Experiments find that YbFe4Sb12 (filled skutterudite, Im-3, 34 atoms per cell) has a volume of the conventional unit cell of 768.1 Å³.
Experiments find that InAs (cubic, F-43m, Z = 4) has a volume of the conventional unit cell of 222.3 Å³.
Experiments find that LiCoO2 (hexagonal layered, R-3m, hexagonal axes, 12 atoms per cell) has a volume of the conventional unit cell of 95.8 Å³.
Experiments find that BaNbO3 (Pm-3m, Z = 1, diffraction) has a volume of the conventional unit cell of 65.89 Å³.